Computed values

Q: What does HSE give for ordered K2CdSn0.5Ge0.5 (#38)?
A: The calculated energy band gap is 0.3 eV.

Q: What does HSE give for CGe3Sn2V2 (#25) (at the lattice parameters of Sn2Si2CGe3) (remark: doubtful: the cell isn't fully relaxed)?
A: The calculated energy band gap is 0.0 eV.

Task: estimate the LAK result for silicon monophosphide (#166) (under 4.5 GPa pressure).
Answer: calculated energy band gap 0.3 eV
Experiment gives SiP (Cmc21) at ambient pressure a band gap of 1.71 eV.

Q: What does HSE give for C2H6O2S (#63)?
A: The calculated energy band gap is 8.0 eV.

Task: estimate the HSE result for PdY (#63) (at the lattice parameters of YNi) (remark: doubtful: it relaxed to a cell whose proportions differ from the given one's by over 8%).
Answer: calculated energy band gap 0.0 eV

Q: What does MS-PBEl give for AlMn5Ti6 (#71)?
A: The calculated energy band gap is 0.0 eV.

Q: What does evGW0 give for tetraindium triselenide (#58)?
A: The calculated energy band gap is 0.8 eV.
As measured, In4Se3 (Pnnm) has a band gap of 0.65 eV.

Q: What does ωB97X give for PtS6SnTi (#156) (under biaxial strain of +0.8% in the (0001) plane)?
A: The calculated energy band gap is 5.2 eV.

Q: What does r²SCAN+U give for Cr2O6Pd (#136)?
A: The calculated energy band gap is 0.0 eV.

Q: What does HSE give for HfTiC2 (P4/mmm)?
A: The calculated energy band gap is 0.0 eV.

Q: What does r²SCAN+U give for CaCrNbO6Sr (#7)?
A: The calculated energy band gap is 2.7 eV.

Task: estimate the mTASK result for Ba2CuO6Te (#12) (r2SCAN-optimized structure).
Answer: calculated energy band gap 1.5 eV

Q: What does MGGAC give for zirconium disulphide (#186)?
A: The calculated energy band gap is 1.7 eV.
In the lab, ZrS2 (C6, P-3m1) shows a band gap of 1.68 eV (indirect).

Q: What does HSE give for C14H12N2O6Zn (#15)?
A: The calculated energy band gap is 3.1 eV.

Q: What does HSE give for Fe2VAl (I-4m2)?
A: The calculated energy band gap is 0.0 eV.

Task: estimate the HISS result for ordered Mg0.25Zn0.75Se0.25Te0.5S0.25 (#6).
Answer: calculated energy band gap 1.7 eV

Q: What does r²SCAN+rVV10 give for Pt3Se4Te2 (C2/m)?
A: The calculated energy band gap is 0.0 eV.

Task: estimate the r²SCAN result for CuPt6W (#123).
Answer: calculated energy band gap 0.0 eV

Task: estimate the HSE result for NaO6SbTe (#163).
Answer: calculated energy band gap 4.4 eV

Q: What does r²SCAN+U give for CoIrO3 (#2)?
A: The calculated energy band gap is 0.3 eV.

Q: What does HSE give for Cl6CoKV (#5)?
A: The calculated energy band gap is 3.0 eV.

Q: What does HSE give for Ag3Cr (#221)?
A: The calculated energy band gap is 0.0 eV.

Q: What does HSE give for cadmium monoxide (#160)?
A: The calculated energy band gap is 1.1 eV.
As measured, CdO (Fm-3m) has a band gap of 0.8 eV.

Task: estimate the HSE result for K2O (P42/mnm).
Answer: calculated energy band gap 1.8 eV